Q: What does HSE06 give for AuGaSeTe (space group Cc) (remark: doubtful: it relaxed to a cell whose proportions differ from the given one's by over 8%)?
A: The volume is 27.6 Å³ per atom.

Q: What does r²SCAN give for Co2La5 (space group #15)?
A: The volume is 28.6 Å³ per atom.

Task: estimate the GAM result for AgTi2 (space group #139) (ε_[100] = +1%, uniaxial).
Answer: volume 17.8 Å³ per atom

Task: estimate the r²SCAN+rVV10 result for BaAgSnTe3 (space group P21/m).
Answer: volume 32.7 Å³ per atom

Q: What does r²SCAN give for MgSc5Si (space group #10)?
A: The volume is 22.8 Å³ per atom.

Task: estimate the r²SCAN+rVV10 result for UInCsTe3 (space group #11).
Answer: volume 39.3 Å³ per atom

Task: estimate the r²SCAN result for HfTaC2 (space group R-3m).
Answer: volume 11.7 Å³ per atom

Q: What does r²SCAN give for Au9CuAg2 (space group #12) (biaxial ε_∥ = -0.75%, (100) plane)?
A: The volume is 16.9 Å³ per atom.

Task: estimate the r²SCAN result for GaAgPdHf (space group #216).
Answer: volume 16.8 Å³ per atom

In the lab, unstrained MnFe2Si (Fm-3m) shows a volume of 10.92 Å³/atom (diffraction).
Q: What does HSE06 give for MnFe2Si (space group Fm-3m) (-1.6% biaxial strain in the (110) plane) (remark: doubtful)?
A: The volume is 12.6 Å³ per atom.

Q: What does r²SCAN give for Li5SiSb4 (space group #83)?
A: The volume is 20.1 Å³ per atom.

Q: What does MACE-MPA-0 (machine-learned potential) give for Al4Co8ScZr3 (space group #221)?
A: The volume is 13.7 Å³ per atom.

As measured, C6H12CaO12Zn (C2/c) has a volume of 9.42 Å³/atom (292 K, diffraction).
Task: estimate the r²SCAN+rVV10 result for C6H12CaO12Zn (space group #15).
Answer: volume 8.9 Å³ per atom

Q: What does vdW-DF-cx give for GeZrO3 (space group R3m)?
A: The volume is 14.3 Å³ per atom.

Measurements on unstrained SnPtLa (Pnma) find a volume of 23.63 Å³/atom (diffraction).
Task: estimate the r²SCAN result for SnPtLa (space group #187) (biaxial ε_∥ = -2.4%, (11-20) plane).
Answer: volume 24.6 Å³ per atom

Q: What does r²SCAN+rVV10 give for chalcopyrite lithium aluminum telluride?
A: The volume is 29.6 Å³ per atom.

Task: estimate the r²SCAN result for Au6YSi2 (space group #123).
Answer: volume 18.1 Å³ per atom

Q: What does r²SCAN give for Ho2Be2GeO7 (space group P-421m)?
A: The volume is 10.7 Å³ per atom.

Q: What does r²SCAN+rVV10 give for Sn3GaS7 (space group #148)?
A: The volume is 22.5 Å³ per atom.

Experimentally, PtCo (P4/mmm) has a volume of 13.34 Å³/atom (diffraction).
Task: estimate the PBEsol result for PtCo (space group #51) (remark: not the ground state).
Answer: volume 12.9 Å³ per atom

As measured, C7H12Cl6N6O6 (C2) has a volume of 12.30 Å³/atom (295 K, diffraction).
Q: What does PET-OMat-S+D3(BJ) (machine-learned potential) give for C7H12Cl6N6O6 (space group #5)?
A: The volume is 12.0 Å³ per atom.

Q: What does PET-MAD-S 1.6+D3(BJ) (machine-learned potential) give for SnTi2Hf2S10 (space group #12)?
A: The volume is 21.2 Å³ per atom.

Task: estimate the GFN1-xTB (tight binding) result for ordered AlP0.8Sb0.2 (space group #82).
Answer: volume 21.8 Å³ per atom

Task: estimate the r²SCAN+rVV10 result for Mg2TlCs3Cl9 (space group #164).
Answer: volume 27.9 Å³ per atom

Task: estimate the MACE-MPA-0 (machine-learned potential) result for FeCo5 (space group P-62m).
Answer: volume 11.1 Å³ per atom

Q: What does r²SCAN give for InZnGeAs3 (space group #8) (biaxial ε_∥ = -3%, (001) plane)?
A: The volume is 23.6 Å³ per atom.

In the lab, Hg3Tl2S4 (C2/c) shows a volume of 25.07 Å³/atom (293 K, diffraction).
Task: estimate the PBEsol result for Hg3Tl2S4 (space group #15).
Answer: volume 25.2 Å³ per atom

Q: What does MACE-MPA-0 (machine-learned potential) give for sodium bismuth sulfide (NaBiS2) (space group #141) (ε_[110] = +1%, uniaxial)?
A: The volume is 24.1 Å³ per atom.

Experimentally, Dy (P63/mmc) has a volume of 31.52 Å³/atom (diffraction).
Q: What does r²SCAN give for hcp dysprosium?
A: The volume is 32.3 Å³ per atom.

Task: estimate the r²SCAN result for InCu4Sc5 (space group #123).
Answer: volume 18.0 Å³ per atom

Q: What does r²SCAN give for Co4MgSc5 (space group #123)?
A: The volume is 17.2 Å³ per atom.

Q: What does HSE06 give for Sn2InZn2 (space group #139)?
A: The volume is 23.9 Å³ per atom.